r²SCAN+U gives VTiLa2O6 (space group P2_1/c, monoclinic) a V a-axis RMS displacement at 298 K of 0.058 Å, a root-mean-square displacement of vanadium atoms along b at 298 K of 0.059 Å, a u_rms,∥c(V, 298 K) of 0.058 Å, an O a-axis RMS displacement at 298 K of 0.081 Å, a root-mean-square displacement of oxygen atoms along b at 298 K of 0.085 Å and a u_rms,∥c(O, 298 K) of 0.082 Å.
PET-OMAD-S (machine-learned potential) predicts that V2TiTa2N5 (space group P3m1, trigonal) has an incompressibility of 297 GPa.
PBEsol gives lanthanum sesquisulfide (space group R-3c, rhombohedral) (remark: without LO-TO splitting) a highest optical phonon frequency at Γ of 292 cm-1.
r2SCAN predicts that sodium disilicate (space group Pbcn, orthorhombic) (at 300 K) has a frequency at which the normalised accumulated lattice thermal conductivity reaches 90% of 481 cm-1.
PBEsol+SOC gives InZn3LaCa (space group P3m1, trigonal) (on the lattice of BaLaZn3In) a mean density of states in a window of roughly ±0.2 eV centred on EF of 0.712 states/eV per atom.
r2SCAN predicts that SnCuP (space group P-6m2, hexagonal) has an ε2^inter(0.5 eV) of 13, an ε2^inter(0.75 eV) of 6.9, an ε2^inter(1 eV) of 4.2, an ε2^inter(1.25 eV) of 4.4, an ε2^inter(1.5 eV) of 7.5 and an ε2^inter(2 eV) of 52.
r2SCAN predicts that Ni2CoMgC (space group P4/mmm, tetragonal) has a log-log slope of magnetic moment versus volume of 1.51 and a bulk modulus of 181 GPa.
r2SCAN predicts that SnZnY2Ge (space group Pmmn, orthorhombic) has an elastic stiffness constant C11 of 142 GPa, an elastic stiffness constant C12 of 44.7 GPa, an elastic stiffness constant C13 of 47.0 GPa, an elastic stiffness constant C22 of 109 GPa, an elastic stiffness constant C23 of 45.4 GPa and an elastic stiffness constant C33 of 116 GPa.
r²SCAN+rVV10 predicts that TlGeCl2F (space group P2_1/m, monoclinic) has a Bader partial charge averaged over Tl sites of 0.79 e, a Bader partial charge averaged over Ge sites of 1.26 e, a Bader partial charge averaged over Cl sites of -0.64 e and a Bader partial charge averaged over F sites of -0.76 e.
r2SCAN gives IrZn16Si15O48 (space group P1, triclinic) an incompressibility of 80 GPa.
r2SCAN predicts that CsCuO (space group Cmcm) has a calculated E_gap of 1.3 eV.
r2SCAN predicts that In4AgPt2 (space group R-3m, rhombohedral) has a wavelength of the reflectance dip of 440 nm and a reflectivity at the bottom of the spectral dip of 47 %.
r2SCAN predicts that tetragonal SrTiO3 (space group I4/mcm) (+2% uniaxial strain along [100]) has a lowest ω_opt(Γ) (< 0 if imaginary) of -151.2 cm-1, an average electronic part of the relative permittivity of 5.662 and a zero-frequency electronic refractive index (directional average) of 2.380. Experimentally, unstrained SrTiO3 (Pm-3m) has an electronic permittivity of 6.1 (refractive index squared) and a refractive index of 2.264 (at 2000 nm, minimum deviation in a prism).
r²SCAN+rVV10 gives PuAc3K4Te8 (space group R-3m, rhombohedral) an E_above_hull of 6 meV per atom, an energy of cohesion of 4.11 eV per atom, a theoretical density of 5.49 g/cm³ and a formation energy per atom including spin-orbit coupling of -1.666 eV per atom.
r2SCAN predicts that PdZrAs (space group Pmmn, orthorhombic) has a calculated E_gap of 0.0 eV.
r2SCAN gives Li3GaSiO5 (space group Pna21) an elastic stiffness constant C44 of 57.9 GPa, an elastic stiffness constant C55 of 51.8 GPa and an elastic stiffness constant C66 of 49.7 GPa.